Calculated properties

At the r2SCAN+D3(BJ) level, TiNbCN in P4/mmm shows an average DOS within approximately ±0.2 eV of the Fermi level of 0.371 states/eV per atom, an average band velocity magnitude at E_F of 7.405 10⁵ m/s, a VRH shear modulus G of 214.5 GPa, an aggregate Young's modulus Y (VRH) of 522.6 GPa, a C11 of 572.8 GPa and a C12 of 200.9 GPa. Experimentally, TiNbCN (alloy, Fm-3m) has a Young's modulus of 460 GPa (sound velocity).
At the r²SCAN level, CrRh in Pmma shows a formation energy from the elements of -0.2 eV/atom.
At the r²SCAN level, Ti3Ir2B2 in Cmmm (wavelength: 633, thickness: 10) shows a chroma C* of 3, a solar absorptivity of a planar surface of 42 %, a VLT of a 10 nm film of 18 % and a width of the photon-energy range with indefinite permittivity of 0.36 eV.
At the r2SCAN+rVV10 level, Tl2MnCr2O6 in C2/c shows a K_0 of 39 GPa.
According to r2SCAN+rVV10, Zr5As2Te4 in R-3m has a crystal density of 6.91 g/cc, a formation energy ΔE_cp relative to the most competing phases of 9 meV atom⁻¹, an E_coh per atom of 5.35 eV/atom and a density of states at the Fermi level of 0.28 per eV per atom.
At the r2SCAN+D4 level, La2CCl2 in R-3m shows an atomic volume of 26 Å³/atom.
According to PBEsol, NaNCO in R3m (ε_biax = +2% in the (0001) plane) has a conduction-band effective mass of 0.66 m₀.
At the r2SCAN+U level, clinopyroxene CaCoGe2O6 shows a formation energy from the elements of -2.2 eV/atom.
According to r²SCAN, Cs4P2O7 in Amm2 has a formation energy from the elements of -2.4 eV/atom.
According to LDA, tetragonal YC2 in I4/mmm has an average DOS within approximately ±0.2 eV of the Fermi level of 0.245 states/eV per atom and an average band velocity magnitude at E_F of 9.773 10⁵ m/s.
According to r2SCAN+U+rVV10, CdI2-type titanium dichloride in P-3m1 has a crystal density of 2.86 g/cc and a formation energy ΔE_cp relative to the most competing phases of -95 meV atom⁻¹. Measurements on TiCl2 (P-3m1) find a density of 3.13 g/cm³ (298 K, printed as relative density).
According to HSE06@PBE, 4H-zinc sulfide has a calculated bandgap of 3.6 eV. Experimentally, it has a band gap of 3.85 eV (4H).
According to r²SCAN, LN-type zinc metatitanate has a crystal density of 5.22 g/cc, a formation energy ΔE_cp relative to the most competing phases of 35 meV atom⁻¹ and an E_coh per atom of 5.56 eV/atom. Measurements on ZnTiO3 (R-3) find a density of 5.16 g/cm³.
At the LDA level, cubic boron arsenide in F-43m (ε_[001] = +2.4%, uniaxial) shows an E_strain of 6.072 meV atom⁻¹ and a σ_uniaxial (tensile > 0) of 6.151 GPa.
According to rev-vdW-DF2, InBN2 in Pmmn has a crystal density of 5.621 g/cc, an average distance from each atom to its closest neighbor of 1.621 Å, a length of lattice vector a of 2.860 Å, a lattice parameter b of 5.655 Å, a unit-cell parameter c of 5.612 Å and an average of the 3 shortest interatomic distances from the In site of 2.056 Å.
At the PET-OMAD-S (machine-learned potential) level, Ca4SeS3 in Pm-3m shows a K_0 of 58 GPa.
At the r2SCAN+U level, TbCrO4 (terbium chromate(V)) in I41/a shows a crystal density of 6.44 g/cc and a formation energy ΔE_cp relative to the most competing phases of 10 meV atom⁻¹.
At the r²SCAN level, Cs2KAlF6 in P-1 shows a crystal density of 4.07 g/cc and an E_coh per atom of 4.53 eV/atom.
At the PBE level, Ru2FeSi in Fm-3m (on the lattice of Ru2GeSi) shows an average band velocity magnitude at E_F of 3.272 10⁵ m/s, a spin polarization ratio near the Fermi energy of 59.23 %, a maximum local spin moment of 2.989 μ_B, a free-carrier plasma energy averaged over all directions of 4.183 eV and a product of resistivity and electron mean free path, averaged over directions of 11.22 10⁻¹⁶ Ω m². As measured, unstrained Ru2FeSi (Heusler, L21/B2, Fm-3m) has an ordered moment of 3.7 μB (for Fe, 4.2 K).
According to r2SCAN+rVV10, Tl2FeGaO4 in I-4 has a crystal density of 7.76 g/cc and an E_coh per atom of 4.43 eV/atom.
At the r2SCAN+U level, Cs3Co3FeO8 in P-4 shows a maximum local magnetic moment of 3.58 μ_B, a μ_0M_s of 0.08 T and a min(E_non-FM) − E_FM of -415.3 meV per magnetic atom.
According to PBEsol, the (11-20) facet of CuPt-ordered Ga2AsSb (4.2-Å-thick slab) has a surface energy γ of 0.5 J/m².
At the HSE06@PBE level, HfSiC2 in P3m1 (at 4 GPa) shows a calculated smallest direct gap of 2.088 eV.
At the rev-vdW-DF2 level, an atomically thin sheet of SnGeSe2 in Pmc21 (1L nanosheet) shows an energy of cleavage of 0.5 J/m².